{"compound": "Rb2PtTeS", "space_group": "Imm2", "method": "r2SCAN+rVV10", "calculated least direct gap [eV]": 1.86, "calculated band gap with spin-orbit coupling [eV]": 1.15}
{"compound": "yttrium actinium neptunium oxide (YAcNpO6)", "space_group": "P-31c", "method": "r2SCAN", "calculated least direct gap [eV]": 2.21, "calculated band gap with spin-orbit coupling [eV]": 1.86}
{"compound": "cesium rubidium copper phosphide (CsRb4CuP2)", "space_group": "P6_3/mmc", "method": "HSE06", "calculated least direct gap [eV]": 1.09, "calculated band gap with spin-orbit coupling [eV]": 0.87}
{"compound": "Cd2OS", "space_group": "Cm", "method": "GW (G0W0@r2SCAN)", "calculated least direct gap [eV]": 1.30, "quasiparticle weight at valence top": 0.73, "quasiparticle weight at conduction bottom": 0.79, "calculated band gap with spin-orbit coupling [eV]": 1.30, "calculated least direct gap with spin-orbit coupling [eV]": 1.30}
{"compound": "DyUSe4", "space_group": "C2/m", "method": "r2SCAN+rVV10", "remark": "4f levels left out", "calculated least direct gap [eV]": 1.06, "calculated band gap with spin-orbit coupling [eV]": 0.82}
{"compound": "Cs4PdAs2S8", "space_group": "P-1", "method": "HSE06", "calculated least direct gap [eV]": 3.03, "calculated band gap with spin-orbit coupling [eV]": 2.96}
{"compound": "Sc3TaO7", "space_group": "Cmcm", "method": "HSE06", "calculated least direct gap [eV]": 4.73, "calculated band gap with spin-orbit coupling [eV]": 4.71, "calculated least direct gap with spin-orbit coupling [eV]": 4.71}
{"compound": "Rb3Er(PO4)2", "space_group": "P-3m1", "method": "GW (G0W0@r2SCAN)", "remark": "4f levels left out", "calculated least direct gap [eV]": 8.23, "quasiparticle weight at valence top": 0.80, "quasiparticle weight at conduction bottom": 0.88}
{"compound": "lithium lead tungsten fluoride (LiPbWF8)", "space_group": "I-4", "method": "HSE06", "calculated least direct gap [eV]": 3.26}
{"compound": "TeSeO4", "space_group": "P42/n", "method": "HSE06+D3", "calculated least direct gap [eV]": 4.03, "density [g/cm³]": 4.99, "energy above competing phases [meV/atom]": 21, "experiment": "TeSeO4 (Cc): density = 4.927 g/cm³ (X-ray diffraction)"}
{"compound": "FeSc2NpO8", "space_group": "Cmmm", "method": "r2SCAN+U", "calculated least direct gap [eV]": 0.97, "calculated band gap with spin-orbit coupling [eV]": 0.76}
{"compound": "zincblende boron nitride", "method": "HSE06", "calculated least direct gap [eV]": 10.59, "experiment": "BN (hexagonal (layered), P63/mmc): smallest direct gap = 6.42 eV (film, 300 K, photocurrent excitation spectroscopy)"}
{"compound": "Sr4Al6O12Te sodalite", "method": "r2SCAN", "calculated least direct gap [eV]": 3.28}
{"compound": "indium gallium aluminum oxide (InGa2AlO6)", "space_group": "C2/c", "method": "HSE06", "calculated least direct gap [eV]": 3.88}
{"compound": "K2Cr3Cl2F6", "space_group": "P2_1/c", "method": "HSE06", "calculated least direct gap [eV]": 4.04}
{"compound": "Cd4P2IBr", "space_group": "I-42m", "method": "HSE06", "calculated least direct gap [eV]": 1.86, "calculated band gap with spin-orbit coupling [eV]": 1.79}